DFT results

At the r²SCAN with spin–orbit coupling level, the rubidium yttrium titanium selenide Rb<sub>3</sub>Y<sub>3</sub>TiSe<sub>8</sub> (#166) shows an energy separation of the spin-split valence bands of 0.00 meV, a valence-band linear Rashba/Dresselhaus spin-splitting coefficient of 0.00 eV Å, a conduction-band spin splitting of 0.00 meV and a spin-splitting coefficient α for conduction electrons of 0.00 eV Å.

According to r2SCAN meta-GGA, intermetallic PdAg<sub>3</sub>Au<sub>4</sub> (#139) has an elastic stiffness constant C<sub>11</sub> of 158 GPa, an elastic stiffness constant C<sub>12</sub> of 121 GPa, an elastic stiffness constant C<sub>13</sub> of 126 GPa, an elastic stiffness constant C<sub>33</sub> of 161 GPa, an elastic stiffness constant C<sub>44</sub> of 44.8 GPa and an elastic stiffness constant C<sub>66</sub> of 38.3 GPa.

At the HSE06 hybrid DFT level, ZnCd<sub>3</sub>STe<sub>3</sub> (#156) shows a ρ of 5.411 g/cc, a nearest-neighbor distance averaged over all atoms of 2.689 angstrom, a cell length a of 4.443 angstrom, a c-axis length of 14.68 angstrom and a mean bond length between the Zn site and its 4 nearest neighbours of 2.630 angstrom.

According to r2SCAN meta-GGA, Sc<sub>5</sub>PSe<sub>5</sub> (#12) (remark: metallic, and in good metals electrons carry most of the heat) has a ratio of bulk modulus to shear modulus of 1.47, a longitudinal speed of sound of 5.67 km/s, a shear-wave speed c<sub>s</sub> of 3.38 km/s, a Debye-averaged speed of sound of 3.74 km/s, a Debye temperature of 401 K and a κ<sub>L</sub>,min of 0.89 W m-1 K-1.

According to r2SCAN meta-GGA, intermetallic Hf<sub>5</sub>Ga (#65) has a DOS at E<sub>F</sub> with SOC of 1.00 per eV per atom.

According to r²SCAN+rVV10, Pnma Ni2Si(001) on I4/mmm Ba2ZrS4(001) (remark: this method failed a lab check: work of separation) has a separation work of 1.36 J/m².

According to r2SCAN meta-GGA, the silver tin fluoride Ag<sub>3</sub>SnF<sub>7</sub> (#8) has a refractive index for light polarized at θ = 74° from z and φ = 180° from x of 1.703, a refractive index for light polarized at θ = 16° from z and φ = 0° from x of 1.706 and a refractive index for polarisation parallel to the b-axis of 1.709.

According to PBEsol with spin–orbit coupling, Hf6PtAl2 (P-62m) has a ħω_p of 3.7 eV, an rms Fermi velocity of 0.33 ×10⁶ m/s, a ħω_ln of 7.3 meV, a root-mean-square phonon energy ħω_2 weighted by electron–phonon coupling of 11 meV, a λ⟨ω²⟩ of 120 meV² and an energy below which phonons contribute 50% of the EPC constant λ of 6.9 meV.

At the r2SCAN meta-GGA level, Sr<sub>2</sub>NF (#227) shows a frequency of the most intense IR-active phonon of 286 cm-1, an I<sub>IR</sub> of the strongest band of 1540 km/mol, a total IR intensity of 2677 km/mol and a highest polar LO phonon frequency of 479 cm-1.

According to r2SCAN meta-GGA, SiC (#24) (+0.5% (001) biaxial strain) has a maximum distance from Si to its first-shell neighbors of 2.226 angstrom and a strain perpendicular to the (001) plane of -0.391 %.

At the r²SCAN+rVV10 level, Ga<sub>2</sub>Te<sub>2</sub>Se (#9) shows a calculated E<sub>g</sub>^dir of 1.06 eV and a calculated band gap with SOC of 0.96 eV. In the lab, Ga2Te2Se (defect zincblende with ordered vacancy planes, F-43m) shows a band gap of 1.22 eV (optical transmission and reflectance). In the lab, Ga2Te2Se (defect zincblende, vacancies without long-range order, F-43m) shows a band gap of 1.27 eV (optical transmission and reflectance).

At the r²SCAN+rVV10 level, amorphous Al91Mg9 oxide (remark: a learned potential made the glass; this method failed its lab check; its conductivities tend to be low) shows a thermal conductivity at 100 K from Allen-Feldman theory of 0.580 W m-1 K-1, a thermal conductivity at 150 K from Allen-Feldman theory of 0.936 W m-1 K-1, a thermal conductivity at 200 K from Allen-Feldman theory of 1.21 W m-1 K-1, a thermal conductivity at 250 K from Allen-Feldman theory of 1.41 W m-1 K-1, a thermal conductivity at 400 K from Allen-Feldman theory of 1.75 W m-1 K-1 and a thermal conductivity at 500 K from Allen-Feldman theory of 1.86 W m-1 K-1.

At the r²SCAN+rVV10 level, the bismuth gallium sulfide Bi<sub>3</sub>GaS<sub>6</sub> (#36) (calculated at 300 K) shows an a-axis lattice thermal conductivity of 0.64 W m-1 K-1, a κ<sub>L</sub> along b of 0.50 W m-1 K-1 and a c-axis phonon thermal conductivity k<sub>ph</sub> of 0.75 W m-1 K-1.

According to r2SCAN meta-GGA, a neutral O vacancy defect (VO) in TaBO<sub>4</sub> (#141) (under oxygen-rich conditions) has a formation energy before geometry optimization of 6.23 eV and a change in net magnetic moment of 0.0 Bohr magnetons.

At the DFT (PBEsol) level, the lead tin selenide Pb<sub>4</sub>SnSe<sub>5</sub> (#71) shows a minimum optical phonon frequency ω<sub>min</sub> at the Γ point (imaginary modes negative) of 16.15 cm-1.

According to r²SCAN with spin–orbit coupling, the manganese titanium nitride MnTiN<sub>2</sub> (#141) has a MCA constant of 1.31 MJ/m³, a magnetic anisotropy ΔE of 0.31 meV per magnetic atom, a magnetocrystalline anisotropy field μ₀H_A of 2.9 T, a κ (magnetic hardness) of 1.14, a theoretical maximum energy product of 252 kJ/m³ and a spin magnetization μ₀M of 1.13 T.